The first ionisation energy is 6.31 eV for thorium (Th) and 8.15 eV for silicon (Si).